Calculated properties

formula & space group & method & mean atomic volume [A^3/atom] & lab value \\
\hline
LaCuGa3 & I4mm & r²SCAN & 19 & volume = 19.17 Å³/atom (293 K, diffraction) \\
LaYSeTe & R3m & r²SCAN & 29 & - \\